First-principles data

Crystal; Symmetry; System; experiment; Functional; Remark; Result
Ac₄Rh₃; C2/m, monoclinic; -; -; r2SCAN; -; "mean Bader basin volume (Ac) 31.8 Å³; mean Bader basin volume (Rh) 31.1 Å³"
ordered HgTe₀.₅S₀.₅; P4̄m2, tetragonal; -; -; r2SCAN+rVV10; -; "interband ε2 (0.5 eV) 4.6; interband ε2 (0.75 eV) 4.4; interband ε2 (1 eV) 4.2; interband ε2 (1.25 eV) 4.2; interband ε2 (1.5 eV) 4.8; interband ε2 (2 eV) 6.9"
tridymite-type AlPO₄; P6₃mc, hexagonal; -; "AlPO4 (P3221): electronic permittivity 2.32 (in the basal plane, optical value quoted from Weber's handbook); AlPO4 (berlinite, P3121): refractive index 1.524 (mean of ordinary and extraordinary indices, wavelength not clearly stated)"; HSE06; -; "electronic permittivity 1.93; refractive index 1.39; birefringence 0.002; reflectance below the gap 0.026; electronic polarisability 5.92 Å³ per formula unit"
AsPO₅; P2₁2₁2₁, orthorhombic; holes; -; HSE06+SOC; The holes are so heavy that they may hop rather than move in bands, which the calculation assumes; "highest power factor over relaxation time (300 K) 12 ×10¹⁰ W/(m K² s); highest power factor over relaxation time (600 K) 17 ×10¹⁰ W/(m K² s); highest power factor over relaxation time (900 K) 19 ×10¹⁰ W/(m K² s)"
PdCu4Al2; I4/mmm; -; -; r2SCAN; -; "states at the Fermi level per eV per atom of its element (Pd 4d) 0.19; states at the Fermi level per eV per atom of its element (Cu 3d) 0.10; states at the Fermi level per eV per atom of its element (Al 3p) 0.32"
TaNbGaC; P6̄m2, hexagonal; -; -; r2SCAN; -; "absorption of a small sphere in water (400 to 700 nm) 11 μm²/μm³; absorption of a small sphere in water (700 to 1350 nm) 5.9 μm²/μm³"
LaTaO4; Cmc21; -; -; r2SCAN shifted to the HSE06 gap; -; "onset of direct absorption at 1 per μm 5.27 eV; theoretical onset above band gap 0.33 eV; onset of direct absorption at 10 per μm 5.57 eV; direct absorption at 589 nm 0.00 per μm; efficiency of an ideal solar cell 0.5 μm thick by direct absorption 0.0 %"
CrPt₂In; P4/mmm, tetragonal; -1.2% biaxial strain parallel to (001); -; r2SCAN; -; net moment 0.0 μB/atom
KLiTe; P4/nmm; -; -; r2SCAN; -; "density 3.20 g/cm³; energy above competing phases -57 meV/atom; cohesive energy 2.83 eV/atom"
Y₂TeS₂; Immm, orthorhombic; -; -; HSE06+D3; -; "theoretical least direct gap 2.79 eV; theoretical band gap with spin-orbit coupling 2.36 eV; density 4.27 g/cm³; energy above competing phases 80 meV/atom"
KNaO; P4/nmm; -; -; r2SCAN; -; "electron mass (in the ab plane) 0.38 m_e; electron mass (along c) 0.41 m_e"
Pb₂Sn₃O₈; C2/m, monoclinic; -; -; r2SCAN; -; energy of formation -1.7 eV/atom
Sr4Zn3Sb8; I-42m; -; -; r2SCAN+rVV10; -; states at the Fermi level 0.56 per eV per atom
Ca₂Pd₃Sn₂; R3m, rhombohedral; -; -; r2SCAN; -; "nearest neighbours (Pd–Sn) 2.78 Å; nearest neighbours (Ca–Pd) 2.83 Å"
RhPt₃Zn; Cmcm, orthorhombic; -; -; r2SCAN; metallic, and in good metals electrons carry most of the heat; "bulk over shear modulus 2.94; longitudinal sound speed 4.52 km/s; transverse sound speed 2.18 km/s; mean sound speed 2.45 km/s; Debye temperature 299 K; minimum lattice thermal conductivity 0.83 W/(m K)"
Rh₄Cu₃; I4/mmm, tetragonal; -; -; r2SCAN; -; bulk modulus 214 GPa